Simulation summary

When CsCu2I3 in Cmcm is calculated with r²SCAN+rVV10, the formation energy is -0.73 eV per atom.

When Cs2BaV3F12 in C2/m is calculated with HSE06 hybrid DFT, the computed band gap is 0.00 eV.

When Ru3S8 in R-3 is calculated with r2SCAN meta-GGA, the mean Bader charge (Ru) is 0.72 e and the mean Bader charge (S) is -0.27 e.

When K on Ba's site in Ba3MgTa2O9 in P-3m1 (site 2d at 1/3 2/3 0.34) is calculated with r²SCAN with HSE06 band edges (remark: further charges may be stable), the unpaired electrons (charge 0) is 1 and the unpaired electrons (charge -1) is 0.00.

We ran r2SCAN meta-GGA on a-ZrO₂ with a crystalline Nb₃Mg metal gate, interfacial oxygen 2 nm⁻² (remark: a learned potential made the glass; this method failed its lab check) and found that its effective work function is 3.836 eV.

We ran revPBE on trigonal europium zinc phosphide (EuZn₂P₂) in #164 and found that its magnetic moment is 1.40 μB per atom. In experiments on it, the saturation moment per atom is 1.4 μB (trigonal anti-La2O3 (CaAl2Si2) type, single crystal, in a saturating field, magnetisation versus field).

When cubic PtIrCu₂ intermetallic in #225 (in the PtAgCu₂ lattice) is calculated with TM, the magnetic moment is 0.27 μB per atom.

When a S-for-F substitution (S_F) in triclinic C₃₂H₂₂F₁₀N₂O₆ in #2 (Wyckoff position 2i (0.26, 0.74, 0.56)) is calculated with r²SCAN+rVV10 with HSE06 band edges, the transition level above valence band (+1/0) is 0.62 eV, the transition level below conduction band (+1/0) is 2.92 eV, the transition level above valence band (0/-1) is 2.18 eV and the transition level below conduction band (0/-1) is 1.36 eV.

When rhombohedral potassium rhenium chloride (KReCl₆) in #148 is calculated with r2SCAN meta-GGA, the formation energy is -1.20 eV per atom.

We ran r2SCAN meta-GGA on ZrAgIn in F-43m and found that its volume is 22.6 Å³ per atom.

When a V₂GaC(101̄0) [P6₃/mmc]/SrSe(100) [Fm3̄m] stack is calculated with r²SCAN+rVV10, the shortest distance across is 2.56 Å and the interface dipole is 1.41 eV.

We ran r2SCAN meta-GGA on monoclinic Cu₃Zn₇ intermetallic in #12 (remark: metallic, and in good metals electrons carry most of the heat) and found that its bulk over shear modulus is 3.07, its longitudinal sound speed is 4.55 km/s, its transverse sound speed is 2.17 km/s, its mean sound speed is 2.44 km/s, its Debye temperature is 309 K and its minimum lattice thermal conductivity is 0.90 W/(m K).

When the (100) face of tetragonal TaW₄Mo₄ intermetallic in #139 (slab thickness = 4.7 Å) is calculated with DFT (PBEsol), the density of states within about 0.2 eV of the Fermi level is 1.861 states/eV per atom.

We ran r2SCAN meta-GGA on MnInF6 in R-3m and found that its density of states within about 0.2 eV of the Fermi level is 0.111 states/eV per atom, its spin polarisation near the Fermi level is -14.95 % and its largest spin moment on one atom is 2.449 μB.

When Sr4SbPO in I4mm (at 300 K) is calculated with r²SCAN+rVV10, the frequency below which heat is carried (50%) is 39 cm-1 and the frequency below which heat is carried (90%) is 208 cm-1.

We ran DFT (PBEsol) on tetragonal Ir₄PdAuZn₆ intermetallic in #139 (uniaxial [001] strain of +2%) (remark: without LO-TO splitting) and found that its highest zone-center phonon is 238 cm⁻¹.

We ran r²SCAN+rVV10 on C52H46S4 in P-1 and found that its formation energy is 0.00 eV per atom.

When TaPtGa in F-43m is calculated with DFT (PBEsol), the electron effective mass is 0.19 electron masses.

When orthorhombic URe₂ intermetallic in #63 is calculated with r2SCAN meta-GGA, the states at the Fermi level per eV per atom of its element (U 6d) is 0.35, the states at the Fermi level per eV per atom of its element (U 5f) is 1.94 and the states at the Fermi level per eV per atom of its element (Re 5d) is 0.50.

When a-Ge₀.₄₇Se₀.₂₈Te₀.₂₅ is calculated with r²SCAN with HSE06's shift (remark: a learned potential made the glass), the refractive index at 1550 nm is 4.222.

When hexagonal SrCu₂Au₃ intermetallic in #191 is calculated with r2SCAN meta-GGA, the elastic constant (C11) is 124 GPa, the elastic constant (C12) is 79.6 GPa, the elastic constant (C13) is 82.2 GPa, the elastic constant (C33) is 174 GPa and the elastic constant (C44) is 40.4 GPa.

When tetragonal Ga₃Sn₅ intermetallic in #123 is calculated with r2SCAN meta-GGA, the permittivity at 633 nm (ε1) is -41 and the permittivity at 633 nm (ε2) is 15.

When Ga2Al2As3P in Cmm2 is calculated with HSE06 hybrid DFT, the computed smallest direct gap is 2.013 eV.

We ran r2SCAN meta-GGA on Ti4TaMn5 in P4/mmm and found that its plasma frequency is 4.06 eV, its rms Fermi velocity is 3.52 ×10⁵ m/s, its resistivity times mean free path is 11.3 ×10⁻¹⁶ Ω m², its lowest plasma frequency is 2.81 eV, its highest plasma frequency is 4.56 eV and its resistivity times mean free path along best axis is 8.77 ×10⁻¹⁶ Ω m².